* Mn5Si3-type Y₅Si₃: rVV10 formation enthalpy -0.7 eV per atom
* orthorhombic MgTa₂S₄ (space group #58): r²SCAN formation enthalpy -1.4 eV per atom
* monoclinic Hf₃Cu₄Ga₂ (space group #12): r²SCAN formation enthalpy -0.3 eV per atom
* tetragonal ordered Ba₀.₈Sr₀.₂In (space group #123): r²SCAN formation enthalpy -0.5 eV per atom
* LuAs2O4Cl (space group P4/mmm): MACE-MPA-0 (machine-learned potential) formation enthalpy -1.9 eV per atom
* tetragonal sodium thioantimonate: r2SCANh formation enthalpy -1.0 eV per atom
* B2 RhGa (space group #221): HSEsol formation enthalpy -1.0 eV per atom; vs measured: formation enthalpy -146 kJ/mol (by direct synthesis calorimetry)
* Lu2BiO2 (space group I4/mmm): r²SCAN formation enthalpy -2.9 eV per atom
* rhombohedral silver cyanide (space group #160): r2SCAN+rVV10 formation enthalpy 0.5 eV per atom; vs measured: formation enthalpy 146.02 kJ/mol
* cubic TiTcPtAl (space group #216): RPA@r2SCAN formation enthalpy -0.9 eV per atom
* tetragonal Ti₂Ni₉Rh (space group #123): r²SCAN formation enthalpy -0.3 eV per atom
* monoclinic Cu₄AuAl (space group #12): r²SCAN formation enthalpy -0.1 eV per atom